r2SCAN+rVV10 predicts that P-31c Ti6O(0001) on Fm-3m Cu(111) has a work of separation (WoS) of 4.15 J m-2, a shortest interatomic distance across the interface of 2.47 Å and a ΔΦ (Ti6O relative to Cu) of -0.204 eV.
r2SCAN+rVV10 predicts that NaTh2Ga2Ge2N2 (space group R-3m) has a mean atomic volume of 20.1 Å³/atom.
r2SCAN gives the Fe-Al compound Fe4Al3 (space group P1) a modulus of rigidity (G) of 62 GPa and an elastic modulus (E) of 160 GPa.
r2SCAN+rVV10 predicts that magnesium beryllium telluride (MgBeTe2) (space group P-4m2) has an in-plane (ab) electron effective mass of 0.56 m0 and an electron effective mass me* along the c direction of 0.49 m0.
r2SCAN predicts that MnP-type NiGe has a fraction of the positive contribution to thermal expansion canceled by modes with negative Grüneisen parameters at 300 K (r2SCAN) of 0.00 %, a fully quasi-harmonic mean linear thermal expansivity at T = 300 K computed with r2SCAN of 13.2 10⁻⁶/K and an E·⟨αL⟩² (⟨αL⟩ from r2SCAN at T = 300 K) of 27.8 J/(m³ K²).
r2SCAN gives the Ni-Ir-Zn-Sn compound NiIrZnSn (space group F-43m) a mean atomic volume of 14.6 Å³/atom.
r2SCAN predicts that Er3Pt4 (space group R-3) (remark: 4f levels left out) has a calculated bandgap of 0.00 eV.
r2SCAN gives the Ca-Sc-Mg compound CaScMg (space group P4/nmm) a magnitude of e²qQ/h at the Sc site of 9.38 MHz, a maximum scandium nuclear quadrupole resonance (NQR) frequency of 2.01 MHz, an electric field gradient Vzz at Mg of -0.31 ×10²¹ V/m², a ηQ(Mg) of 0.00, a magnitude of e²qQ/h at the Mg site of 1.49 MHz and a maximum magnesium nuclear quadrupole resonance (NQR) frequency of 0.447 MHz.
r2SCAN+rVV10 gives C12H14N2O3S (space group P-1) a single-crystal elastic constant C45 of -1.1 GPa, a single-crystal elastic constant C46 of -1.4 GPa and a single-crystal elastic constant C56 of 2.4 GPa.
r2SCAN+rVV10 gives CaB2Se6 (space group Cmce) a calculated aV (lowest direct gap) of 2.16 eV and a bulk modulus (K) of 23.4 GPa.
r2SCAN+rVV10 predicts that K2PtCl4 (space group P4/mmm) (at 300 K) has a 50% quantile of the κL-weighted phonon frequency distribution of 33 1/cm and a 90% quantile of the κL-weighted phonon frequency distribution of 112 1/cm.
optB88-vdW predicts that WC-type MoP (+1.5% biaxial strain in the (0001) plane, other dimensions held) has a density of electronic states g(E) within roughly 0.2 eV on either side of the Fermi level of 0.461 states/eV per atom, an average band velocity magnitude at EF of 5.413 10⁵ m/s, a Drude ħω_p (rms average over x, y and z) of 5.103 eV, a basal-plane Drude plasma energy ħω_p of 4.843 eV, an unscreened plasma frequency along c of 5.585 eV and a ρ × λ (directional average) of 11.58 10⁻¹⁶ Ω m².
r2SCAN predicts that Sc3In5 (space group Cmmm) has a single-crystal elastic constant C11 of 111 GPa, a single-crystal elastic constant C12 of 53.8 GPa, a single-crystal elastic constant C13 of 46.9 GPa, a single-crystal elastic constant C22 of 117 GPa, a single-crystal elastic constant C23 of 42.0 GPa and a single-crystal elastic constant C33 of 115 GPa.
r2SCAN+rVV10 gives a film of Bi2GeO5 (100) on zinc germanium arsenide (100), coincidence cell 2 a work of separation (WoS) of 1.28 J m-2, a shortest interatomic distance across the interface of 1.81 Å and an interface dipole of 0.700 eV.
r2SCAN with HSE06 band edges predicts that an oxygen self-interstitial in hafnium tin oxide (HfSnO4) (space group Cmmm) (in the growth that favours it most) (remark: further charges may be stable) has a defect formation energy ΔHD,q (q = 0, EF = EV) of 3.17 eV, a defect formation energy ΔHD,q (q = -1, EF = EV) of 6.04 eV and a defect formation energy ΔHD,q (q = -2, EF = EV) of 8.39 eV.
MACE-MPA-0 (machine-learned potential) gives ordered In0.75Al0.25P0.75As0.25 (space group Amm2) a mean atomic volume of 25.7 Å³/atom.
B3LYP gives MgGe3Se4 (space group R3) a total (electronic + ionic) dielectric constant of 16.9.
r2SCAN predicts that beta-Ga2O3 (space group C2/m) has a mean atomic volume of 10.5 Å³/atom. Measurements on Ga2O3 (C2/m) find a volume of 10.44 Å³/atom (273 K, diffraction).
PBEsol predicts that CaAg2In (space group Fm-3m) (on the lattice of YAg2In) has a calculated bandgap of 0.00 eV.
r2SCAN+rVV10 predicts that zinc rhenium oxide (ZnRe2O8) (space group P-3m1) has an effective mass of holes in the a–b plane of 3.0 m0 and a hole effective mass along the c axis of 3.6 m0.
r2SCAN predicts that CuCN (space group P6mm) (+2.4% biaxial strain in the (11-20) plane) has an electron band mass of 0.38 m0.
HSE06 predicts that Ca6Co(CN2)2N3 (space group P21212) has a calculated Eg (direct) of 2.35 eV.
r2SCAN gives Ca5Ag2Bi (space group I4/mcm) a maximum ρλ over the transport axes of 39.4 ×10⁻¹⁶ Ω m² and a transport spin polarization of 21 %.
TM predicts that scheelite-type ZrGeO4 (-1.5% biaxial strain in the (001) plane, other dimensions held) has an electron band mass of 1.08 m0.
HSE06 predicts that hafnium on the aluminum site in Al50N50 glass (at.%) (mean over sites) (remark: this method failed its lab check in oxides; a learned potential made the glass; the carrier often lies away from the defect) has a trap level Et − Ev (−/+) of 3.02 eV and a trap depth Ec − Et (−/+) of 0.50 eV.
r2SCAN+U gives CeTiO3Cl (space group C2/m) a hole effective mass along the b axis of 28 m0.
r2SCAN predicts that Na2(H2SeO3)(SeO4)·H2O (space group Cmc21) has a ρ of 3.06 g/cm^3.
r2SCAN gives SrTl2 (space group P63/mmc) an occupation n_6s per Tl atom of 1.4, a mean energy of the filled thallium 6s states measured from the Fermi level of -6.89 eV, an occupation n_6p per Tl atom of 2.3 and a mean energy of the filled thallium 6p states measured from the Fermi level of -2.38 eV.
r2SCAN gives LaFe2Ga2C (space group P4/mmm) (remark: metallic, and in good metals electrons carry most of the heat) a ratio of bulk to shear moduli (K/G) of 1.45, a longitudinal speed of sound of 5.55 km/s, a transverse acoustic velocity of 3.33 km/s, an average sound speed v_avg of 3.68 km/s, a characteristic Debye temperature Θ of 442 K and a minimum phonon thermal conductivity of 1.1 W/(m·K).
r2SCAN predicts that the Hf-Ta compound HfTa2 (space group P63/mmc) has a ρa(300 K) of 120 μΩ-cm and a resistivity ρc at T = 300 K of 160 μΩ-cm.
r2SCAN+rVV10 shifted to the HSE06 gap gives C11H9Cl2N3O4 (space group P-1) a refractive index at 589 nm in a direction 44° from the b axis of 1.71, a n (λ = 589 nm, E at 16° to c) of 1.90 and a n(589 nm) at 33° from the a axis of 2.59.
r2SCAN gives the Ba-Ag-Au compound Ba6Ag5Au (space group Cmmm) a reflection dip wavelength λ_dip of 640 nm and a reflectivity at the bottom of the spectral dip of 24 %.